CaYNiFeO6 [Pc] by r2SCAN+U -> site magnetic moment (max.) 3.15 μB, J$_s$ 0.55 T, magnetic energy difference ΔE = E$_{other}$ − E$_{FM}$ (lowest-energy other order) 53.8 meV per magnetic atom
Na6MgH8 [Fm-3m] by r²SCAN -> hull distance 5 meV per atom, E$_{coh}$ per atom 2.08 eV atom⁻¹, ρ$_{calc}$ 1.36 g/cm3
cubic barium hexaboride [Pm-3m], free holes by r2SCAN + spin-orbit coupling (remark: The undoped crystal's own electrons and holes change the coefficient by 10 μV/K or more up to 10¹⁹ per cm³ at 300 K, up to 10²⁰ at 600 K and up to 10²⁰ at 900 K, and the second set's often at heavier doping and lower temperature too. Those values, of which some even have their sign reversed, hang on the gap, and on giving electrons and holes the same relaxation time. r2SCAN usually makes a gap too narrow. HSE06 gives these bands a gap of 0.40 eV) -> peak thermoelectric power factor per relaxation time at 300 K 14 ×10¹⁰ W/(m K² s), peak thermoelectric power factor per relaxation time at 600 K 42 ×10¹⁰ W/(m K² s), peak thermoelectric power factor per relaxation time at 900 K 72 ×10¹⁰ W/(m K² s)
211 MAX phase Ta$_2$AlC by AM05 -> modulus of elasticity in shear (isotropic) 133 GPa, isotropic Young's modulus 328 GPa, aggregate Poisson's ratio 0.236, stiffness matrix element C11 364 GPa, stiffness matrix element C12 123 GPa, stiffness matrix element C13 136 GPa; vs measured: shear modulus = 121 GPa (polycrystal, experiment), Young's modulus = 292 GPa (polycrystal, experiment), Poisson's ratio = 0.2 (211 MAX phase)
La2Pd4Ga5 [Fmmm] by r²SCAN -> interband imaginary permittivity ε″ at 0.5 eV 67, interband imaginary permittivity ε″ at 0.75 eV 54, interband imaginary permittivity ε″ at 1 eV 39, interband imaginary permittivity ε″ at 1.25 eV 24, interband imaginary permittivity ε″ at 1.5 eV 20, interband imaginary permittivity ε″ at 2 eV 16
hexagonal Ce$_3$WO$_6$Cl$_3$ [P6$_3$/m] by r2SCAN+U -> hull distance 0.0 meV per atom, ρ$_{calc}$ 6.48 g/cm3
cubic Rb$_3$GaH$_6$ [Fm-3m] by GGA-PBEsol -> V/N 17 Å^3/atom
trigonal ZrSnS$_4$ [P3m1] by r2SCAN+rVV10 -> V/N 23 Å^3/atom
BaEu2PtO5 [P-4b2] by PBEsol+U -> static dielectric constant 30
trigonal Ca$_2$VO$_3$ [P-3m1] by r2SCAN+U -> mean vibrational wavenumber of the Ca sublattice 256 1/cm, mean vibrational wavenumber of the V sublattice 237 1/cm, mean vibrational wavenumber of the O sublattice 387 1/cm
triclinic C$_4$H$_{14}$N$_3$O$_{12}$S$_2$Tb [P-1] by r2SCAN+rVV10 -> shortest H–O distance 0.97 Å, shortest H–C distance 1.09 Å, shortest N–O distance 1.21 Å, shortest O–S distance 1.53 Å, shortest Tb–O distance 2.28 Å
orthorhombic Sr$_2$InBi$_5$ [Cmmm] by HISS (remark: doubtful: it relaxed to a cell whose proportions differ from the given one's by over 8%) -> V/N 31 Å^3/atom
CaCu2Si [R-3m], (10-10) surface, 5.9 Å film by HSE -> density of electronic states g(E) within roughly 0.2 eV on either side of the Fermi level 0.245 states/eV per atom
orthorhombic Mn$_7$Ni [Pmmm], (001) plane strained biaxially by +1.5% by GGA-PBEsol (remark: doubtful) -> length of lattice vector a 2.509 Å, b-axis lattice constant 5.014 Å, lattice parameter c 6.813 Å, ρ$_{calc}$ 8.588 g/cm3, mean NN distance 2.451 Å, shortest center-to-vertex distance in the Ni coordination polyhedron 2.469 Å
InGaZnO4 [P2/m], Al on Zn's site next to N on O's site, an ordered alloy by HSE (remark: Al_Zn–N_O(+5) has rearranged away from the named sites; Al_Zn–N_O(+5) may not be converged; the host may rearrange around Al_Zn–N_O(+5)) -> metastable transition level ε(+5/+4) measured from the VBM 1.14 eV, metastable transition level ε(+5/+4) measured down from the CBM 1.85 eV
TlHgAs3S6 [P21/c] by r2SCAN shifted to the HSE06 gap -> refractive index n along [010] at λ = 589 nm 2.65, RI (589 nm, ⊥ bc plane) 2.73, refractive index n in the crystallographic c direction at λ = 589 nm 2.94